{"compound": "YScAgCu", "space_group": "#216", "method": "DFT (PBEsol)", "remark": "doubtful", "mean carrier speed at the Fermi energy [10⁵ m/s]": 3.996}
{"compound": "Bi2NiO6", "space_group": "P42/mnm", "method": "HSE06 hybrid DFT", "MFP below which phonons contribute 50% of κ_lat at 300 K (HSE06, BTE) [nm]": 56.6, "four-phonon scattering fraction for heat-carrying phonons at 300 K (BTE, HSE06) [%]": 4.7}
{"compound": "Lu2WO6", "space_group": "P2/c", "lab value": "volume = 11.96 Å³/atom (300 K, diffraction)", "method": "r2SCAN meta-GGA", "V/N [Å³/atom]": 12}
{"compound": "V3Cr3Mn2", "space_group": "#47", "method": "r2SCAN meta-GGA", "wavelength of the reflectance dip [nm]": 610, "R at the reflectance dip [%]": 51}
{"compound": "Tb/ZnS (001)", "method": "r2SCAN with HSE06 band edges", "remark": "this method failed a lab check: a barrier's change between two contacts on one III–V crystal; this method failed a lab check: a barrier's change between two nitrides or other such compounds on Si or Ge; 4f levels left out", "n-type Schottky barrier [eV]": 1.40, "p-type Schottky barrier [eV]": 1.96}
{"compound": "film of OsP2 (101) [Pnnm] on ZnGeAs2 (100) [I-42d]", "method": "r2SCAN+rVV10", "interface separation energy [J/m^2]": 1.59, "minimum interfacial distance [Å]": 2.34, "interfacial dipole [eV]": 0.962}
{"compound": "1T-VSe2", "method": "PBE+U", "remark": "in the listed cell's axes, as a mean over any domains of the calculated C2/m structure", "stiffness matrix element C11 [GPa]": 72.9, "stiffness matrix element C12 [GPa]": 26.6, "stiffness matrix element C13 [GPa]": 1.55, "stiffness matrix element C33 [GPa]": 2.9, "stiffness matrix element C44 [GPa]": 0.95, "stiffness matrix element C66 [GPa]": 23.2}
{"compound": "Ho3GaS6", "space_group": "#36", "method": "r2SCAN meta-GGA", "elastic constant C11 [GPa]": 147, "elastic constant C12 [GPa]": 38.6, "elastic constant C13 [GPa]": 44.9, "elastic constant C22 [GPa]": 121, "elastic constant C23 [GPa]": 36.1, "elastic constant C33 [GPa]": 147}
{"compound": "LaAg6Ga2", "space_group": "P4/mmm", "method": "r2SCAN meta-GGA", "absolute value of the nuclear quadrupole coupling constant of gallium [MHz]": 8.96, "highest ν_NQR(Ga) [MHz]": 4.48}
{"compound": "C20H40N4P2", "space_group": "#2", "method": "r2SCAN+rVV10", "electron band mass [m₀]": 4.70}
{"compound": "Ba4Ti2IrO10", "space_group": "#64", "method": "HSE06 hybrid DFT", "theoretical band gap [eV]": 1.6}
{"compound": "C12H12CuN4O4", "space_group": "#15", "method": "r2SCAN+rVV10 shifted to the HSE06 gap", "direct absorption onset at α = 1 μm⁻¹ [eV]": 3.09, "theoretical blueshift of the absorption onset from the bandgap [eV]": 0.00, "direct absorption onset at α = 10 μm⁻¹ [eV]": 4.91, "α at 589 nm (direct transitions only) [per μm]": 0.00, "ideal solar cell efficiency for a 0.5 μm thick absorber with direct absorption only [%]": 3.0}
{"compound": "Ca2AlTaO6(10-1) slab", "space_group": "#14", "system": "terminated by 2 O over O, from the bulk band edges", "method": "r2SCAN meta-GGA", "CBM depth below vacuum [eV]": 2.1}
{"compound": "Tl3HoI6", "space_group": "#5", "method": "r2SCAN+rVV10 shifted to the HSE06 gap", "RI (long-wavelength limit)": 2.20, "high-frequency dielectric constant ε∞": 4.85, "index of refraction at 589 nm": 2.33, "birefringence in the long-wavelength limit": 0.101, "Δn(589 nm)": 0.130, "V-number": 12}
{"compound": "Li2Ba2AsP", "space_group": "#59", "method": "HSE06 hybrid DFT", "theoretical min. direct gap [eV]": 1.61, "bandgap calculated with spin–orbit coupling (SOC) [eV]": 1.54, "ρ [g/cm3]": 4.16, "formation energy with respect to competing phases [meV atom⁻¹]": 2}
{"compound": "SnPb5S2Se4", "space_group": "#12", "method": "MS-PBEl", "remark": "doubtful: the gap is so narrow that the bands may be inverted", "electron band mass [m₀]": 0.13}
{"compound": "Ba2Nb2O7", "space_group": "#12", "method": "GW (G0W0@r2SCAN)", "theoretical band gap [eV]": 6.4}
{"compound": "Wadsley–Roth Nb12WO33", "system": "-0.5% biaxial strain in the (100) plane", "method": "r2SCAN meta-GGA", "strain energy per atom [meV atom⁻¹]": 0.495, "average in-plane stress (tensile positive) [GPa]": -1.187}
{"compound": "In2Se3", "space_group": "Imm2", "system": "Zn on In's site, in the growth that favours it most", "method": "r2SCAN+rVV10 with HSE06 band edges", "remark": "further charges may be stable", "formation energy (EF = Eg/2) [eV]": 0.59}
{"compound": "CoSi", "space_group": "#71", "method": "HISS", "V/N [Å³/atom]": 11}
{"compound": "VMoSe3Te", "space_group": "#156", "method": "revTPSS", "total magnetic moment per atom [μB/atom]": 0.2}
{"compound": "SrMg2V2O8", "space_group": "#110", "method": "r2SCAN meta-GGA", "highest phonon frequency ω_max [cm-1]": 954, "DOS-weighted average phonon frequency ωav [cm-1]": 397, "Debye temperature from the first moment of the phonon density of states [K]": 761, "widest gap in the phonon density of states [cm-1]": 262, "ZPE [meV atom⁻¹]": 73.8, "isochoric specific heat capacity (298 K) [J/g·K]": 0.647}
{"compound": "BeS", "space_group": "#160", "method": "r2SCAN meta-GGA", "remark": "signs depend on the cell's orientation", "linear electro-optic coefficient r22 [pm/V]": 0.17, "linear electro-optic coefficient r51 [pm/V]": -0.15}
{"compound": "WNiP2", "space_group": "P63/mmc", "system": "electrons", "method": "HSE06 + spin-orbit coupling", "maximum PF/τ at 600 K [×10¹⁰ W/(m K² s)]": 1.2, "maximum PF/τ at 900 K [×10¹⁰ W/(m K² s)]": 4.0}
{"compound": "YZrCo4", "space_group": "#216", "method": "DFT (PBEsol)", "bulk modulus [GPa]": 177}
{"compound": "HfZrRhZn", "space_group": "#99", "method": "r2SCAN meta-GGA", "V/N [Å³/atom]": 18}
{"compound": "ZrSi/Si (111), with interfacial H", "method": "r2SCAN with HSE06 band edges", "remark": "this method failed a lab check: a barrier's change on adding atoms", "n-type Schottky barrier [eV]": 0.178, "p-type Schottky barrier [eV]": 0.941}
{"compound": "Ni6Be5B", "space_group": "Cmmm", "method": "r2SCAN meta-GGA", "mean Bader basin volume V_Bader of Ni [Å^3]": 14.1, "mean Bader basin volume V_Bader of Be [Å^3]": 1.9, "mean Bader basin volume V_Bader of B [Å^3]": 7.9}
{"compound": "AgCd2InS4", "space_group": "I-42m", "method": "r2SCAN + spin-orbit coupling", "remark": "The undoped crystal's own electrons and holes change the coefficient by 10 μV/K or more up to 10¹⁸ per cm³ at 900 K, and the second set's often at heavier doping and lower temperature too. Those values hang on the gap, and on giving electrons and holes the same relaxation time. r2SCAN usually makes a gap too narrow. HSE06 gives these bands a gap of 1.77 eV", "undoped conductivity σ divided by scattering time τ at 600 K [×10¹⁸ per Ω m s]": 8.1e-05, "undoped conductivity σ divided by scattering time τ at 900 K [×10¹⁸ per Ω m s]": 0.0065}
{"compound": "SiC", "space_group": "#24", "system": "at 15 GPa", "method": "DFT (PBEsol)", "softest optical mode frequency at q = 0 (negative if unstable) [cm-1]": 202.9}
{"compound": "CaC2O4", "space_group": "Pmna", "system": "(100) surface, ending in 2 O over C", "method": "r2SCAN meta-GGA", "ESS − EV (filled surface states) [eV]": 0.20, "isotropic surface stress f (tensile positive) [N/m]": 0.7}
{"compound": "tetragonal perovskite BaTiO3", "system": "La_Ti defect", "method": "r2SCAN with HSE06 band edges", "remark": "further charges may be stable; By its imaginary polar vibration the perfect crystal would distort at 0 K, and these numbers are for the undistorted form", "(0/1-) CTL above the VBM [eV]": 0.41, "(0/1-) CTL below the CBM [eV]": 2.90}